Computed values

r2SCAN+rVV10 run on C20H16Cu2N4O21V8 (space group P-1) finished: hole effective mass mh* at 5° from [001] = 1.9 m0, mh at 12° to [100] = 2.5 m0
DFT (r2SCAN) run on GaIr2V (space group P4/mmm) finished: mean Bader atomic volume of iridium = 18.1 Å3, mean Bader atomic volume of vanadium = 9.0 Å3, mean Bader atomic volume of gallium = 10.1 Å3
DFT (r2SCAN) run on Ge3PbTi8 (space group Imm2), at 7.5 GPa finished: lowest q = 0 optical phonon frequency ν_opt (minus sign if imaginary) = 101.3 1/cm
DFT (r2SCAN) run on CuHf2Zn3 (space group Fmmm) finished: unscreened Drude plasma energy = 5.01 eV, smallest eigenvalue of the unscreened plasma frequency tensor = 4.37 eV, lowest bulk plasmon energy = 15.81 eV, plasmonic quality factor −ε1/ε2 at 633 nm = 0.31, fraction of incident sunlight absorbed by an opaque specimen = 45 %, fraction of daylight transmitted by a 10-nm-thick film = 33 %
r2SCAN+U run on BaCl5Pu (space group C2/c) finished: saturation magnetization = 0.22 T
DFT (r2SCAN) run on IrSbY (space group P-62m) finished: DOS at EF with SOC = 0.47 per eV per atom
r2SCAN with HSE06 band edges run on monoclinic copper germanium sulfide (space group Cc), Cu_i defect, in the growth that favours it most (remark: further charges may be stable) finished: formation energy for EF in the middle of the band gap = 1.62 eV
r2SCAN+rVV10 run on As3B14P11 (space group C2) finished: shear elastic modulus = 166 GPa, modulus of elasticity = 373 GPa
DFT-PBEsol run on VCoSiGe (space group P21/m), 2 + 2 superlattice finished: electronic DOS in a window of about ±0.4 eV centered on the Fermi energy = 0.773 states/eV per atom
DFT (r2SCAN) run on molybdenum borosilicide (T2) finished: shear elastic modulus = 155 GPa, modulus of elasticity = 394 GPa, Poisson ratio = 0.27, density ρ = 8.74 g/cc, hydrostatic bulk modulus = 284 GPa, Ranganathan–Ostoja-Starzewski anisotropy index = 0.11 [experimental value: shear modulus = 151 GPa (single crystal, isotropic average of single-crystal elastic constants), Young's modulus = 383 GPa, Poisson's ratio = 0.27 (single crystal, isotropic average of single-crystal elastic constants), density = 8.8 g/cm³ (T2, tetragonal D8), bulk modulus = 277 GPa (single crystal, isotropic average of single-crystal elastic constants)]
DFT-PBEsol run on Be3Mn12Nb8Zn(310) slab (space group P2/m), no spin finished: surface energy γ = 3.12 J/m^2
rVV10 run on ordered SiS0.5Te0.5Se (space group Cm) finished: lowest q = 0 optical phonon frequency ν_opt (minus sign if imaginary) = 53.39 1/cm